Calculated properties

Formula  Symmetry  Case  experiment  Functional  Remark  Result
RbScZnBrCl5  P1  -  -  r²SCAN  doubtful  electron effective mass m* 2.09 m_0
ordered Mg0.5Hg0.5S  R-3m  -  -  HSEsol  -  mean atomic volume 23.7 A^3/atom
bixbyite In2O3  Ia-3  W_{In}–Sn_{In} complex  -  HSE06  shallow levels aren't counted  highest stable q 4 e; minimum stable charge 3 e
Y2NiSi  Amm2  -  -  r²SCAN  -  electric field gradient (EFG) V_zz at nickel nuclei 5.80 ×10²¹ V/m²; nickel electric field gradient (EFG) asymmetry parameter 0.56; magnitude of C_Q(Ni) 22.7 MHz; Ni NQR frequency ν_NQR (highest line) 11.9 MHz; electric field gradient (EFG) V_zz at silicon nuclei -0.90 ×10²¹ V/m²; silicon electric field gradient (EFG) asymmetry parameter 0.59
L12-ordered Au3Cu  -  -3% uniaxial strain along [111]  unstrained Au3Cu (Pm-3m): volume 17.07 Å³/atom (diffraction)  HSE06  -  mean atomic volume 16.2 A^3/atom
Sc2Mn2Ni15  R-3m  -  -  r²SCAN  -  magnitude of C_Q(Mn) 32.9 MHz; Mn NQR frequency ν_NQR (highest line) 9.87 MHz
KScS2  P63/mmc  -  -  LDA  -  formation energy -1.94 eV/atom
ordered MgSn0.5Si0.5P2  I-4  -  -  HSE06  -  theoretical direct gap E_g^dir 2.32 eV; theoretical band gap with SOC 2.31 eV
BaSr3Si2  Pmc21  -  -  r²SCAN  -  occupation n_5p per Ba atom 6.0; occupied Ba 5p band centre relative to the VBM -13.91 eV; occupation n_3p per Si atom 4.4; occupied Si 3p band centre relative to the VBM -0.90 eV
LiMn3S4F2  P-3m1  -  -  r2SCAN+rVV10  -  nearest-neighbour Mn–F distance 2.17 Å; nearest-neighbour Mn–S distance 2.35 Å; nearest-neighbour Li–S distance 2.58 Å
NpSnCl6  R-3  -  -  r2SCAN+U  -  magnetic moment at the Np site 2.89 μB
hexagonal BN (0001) on a ScAlO3 (110) substrate  -  -  -  r2SCAN+rVV10  -  ideal work of separation 0.426 J/m^2; shortest nearest-neighbor distance across the interface 2.54 Å; dipole-induced potential shift at the interface -0.321 eV
BaRh2Ge2  I4/mmm  p-type transport  -  r2SCAN + spin-orbit coupling  The undoped crystal's own electrons and holes change the coefficient by 10 μV/K or more up to 10²¹ per cm³ at 300 K, up to 10²¹ at 600 K and up to 10²¹ at 900 K, and the second set's often at heavier doping and lower temperature too. Those values, of which some even have their sign reversed, hang on the overlap, and on giving electrons and holes the same relaxation time. HSE06 gives these bands no gap  absolute Seebeck coefficient S(T = 300 K) at doping level N = 1e+18 cm⁻³ -1 μV K⁻¹; absolute Seebeck coefficient S(T = 300 K) at doping level N = 1e+19 cm⁻³ -1 μV K⁻¹; absolute Seebeck coefficient S(T = 300 K) at doping level N = 1e+20 cm⁻³ -1 μV K⁻¹; absolute Seebeck coefficient S(T = 300 K) at doping level N = 1e+21 cm⁻³ 1 μV K⁻¹
Ca3Ga2N4  C2/c  at 300 K  -  r²SCAN  -  cubic anharmonicity of the forces at classical thermal amplitudes as a percentage of the harmonic term 16; percentage contribution of four-phonon processes to the scattering of heat-carrying phonons 10; Wigner coherence term as a percentage of total κ_L 11
Pd7AgP2  I4/mmm  -  -  r²SCAN  -  average QTAIM charge of Pd -0.04 e; average QTAIM charge of Ag 0.13 e; average QTAIM charge of P 0.07 e
Eu2UF8  I4/mmm  -  -  r2SCAN+U  -  ρ 6.16 g/cm3
Tl6OsF12  P-1  -  -  r²SCAN  -  net magnetization 0.063 T
Ac2MnFeO6  Cmmm  -  -  r2SCAN+U  -  average QTAIM charge of Mn 1.81 e; average QTAIM charge of Fe 1.89 e; average QTAIM charge of Ac 2.29 e; average QTAIM charge of O -1.38 e
V5CoPt4(1 1 0) surface  P4/mmm  3.8 Å film  -  HSE06  -  N(E) within ~0.2 eV of E_F 0.775 states/eV per atom
ZrMo2O8  C2/c  -  -  r²SCAN  -  elastic constant C11 194 GPa; elastic constant C12 101 GPa; elastic constant C13 92.3 GPa; elastic constant C22 119 GPa; elastic constant C23 53.5 GPa; elastic constant C33 194 GPa
ordered InAl0.5Ga0.5BP3  P1  -  -  r²SCAN  -  theoretical energy band gap 0.82 eV
K3Ca2PdO6  C2/m  -  -  r²SCAN  -  magnetic moment at the Pd site 0.31 μB
La2Rh3GeSi4  P-4m2  -  -  r²SCAN  -  imaginary part of the dielectric constant due to interband transitions at 3 eV 13; imaginary part of the dielectric constant due to interband transitions at 5 eV 9.9
PdGaCrO6  P42nm  at 600 K  -  r²SCAN  -  median heat-carrier MFP 27 nm; median group velocity v_g of the heat carriers 4.3 km s⁻¹; median τ of heat-carrying phonons 6.0 ps
Ca2MoO5  C2  -  -  r²SCAN  -  largest phonon frequency in the Brillouin zone 891 cm-1; highest zone-centre LO frequency 869 cm-1; mean vibrational frequency 358 cm-1; Debye temp. (from avg. phonon frequency) 686 K; largest gap in the vibrational density of states (VDOS) 56 cm-1; zero-point energy correction 66.5 meV/atom
CaCuSF  P4/nmm  Cu vacancy  -  HSE06  -  (0/-) defect level above the top of the valence band 0.11 eV; (0/-) defect level below the bottom of the conduction band 2.79 eV
CuAg5  C2/m  -  -  r²SCAN  -  worst-axis resistivity scaling figure of merit ρ_0 × λ 9.19 ×10⁻¹⁶ Ω m²
Y3AgGeS7  P63  -  -  r²SCAN  -  electron effective mass m* 0.89 m_0
MnAlO3  P-1  -  -  r2SCAN+U  -  largest phonon frequency in the Brillouin zone 795 cm-1; highest zone-centre LO frequency 786 cm-1; mean vibrational frequency 433 cm-1; Debye temp. (from avg. phonon frequency) 831 K; largest gap in the vibrational density of states (VDOS) 0 cm-1; zero-point energy correction 80.6 meV/atom
Cs2Na2NpSe4  C2/m  -  -  r2SCAN+rVV10  -  conduction-band density-of-states effective mass 13 m_0; effective density of states in the conduction band at 300 K 1.2e+21 per cm³; ΔE to next CB (same spin) 0.00 eV; separation between E_c↑ and E_c↓ 1.10 eV; valence-band hole effective mass 2.0 m_0; valence-band density-of-states effective mass 2.1 m_0
ScInBiO2  I4mm  -2.4% biaxial strain in the (001) plane  -  MACE-MPA-0 (machine-learned potential)  -  lowest ω_opt(Γ) (< 0 if imaginary) 14.31 cm-1
Ga2AlBN4  P-42m  +0.75% shear strain between [100] and [001]  -  SCAN+rVV10  -  theoretical energy band gap 3.31 eV